DFT results

MgSiO3 (Pbcn) by r2SCAN (remark: without LO-TO splitting) -> maximum zone-center phonon frequency (no LO-TO splitting) 1158 cm⁻¹; vs expt.: MgSiO3 (R-3): highest zone-centre phonon 802 cm⁻¹ (powder, 293 K, Raman spectroscopy)
tetragonal CaFe$_2$As$_2$ (I4/mmm, #139) by r2SCAN -> zz component of the Ca electric-field-gradient tensor in its principal axis system 0.57 ×10²¹ V/m², (V$_{xx}$ − V$_{yy}$)/V$_{zz}$ at the Ca site 0.23, abs(C$_Q$) for Ca 0.564 MHz, highest Ca NQR frequency 0.120 MHz, zz component of the Fe electric-field-gradient tensor in its principal axis system -3.12 ×10²¹ V/m², (V$_{xx}$ − V$_{yy}$)/V$_{zz}$ at the Fe site 0.99
hexagonal K$_2$GeF$_6$ (P6$_3$mc, #186) by r2SCAN -> net spin moment 0.00 Bohr magnetons per atom
hexagonal Hf$_4$AuZnN$_2$ (P-6m2, #187) by PBEsol+SOC -> density of states N(E) averaged over approximately E$_F$ ± 0.2 eV 0.446 states/eV per atom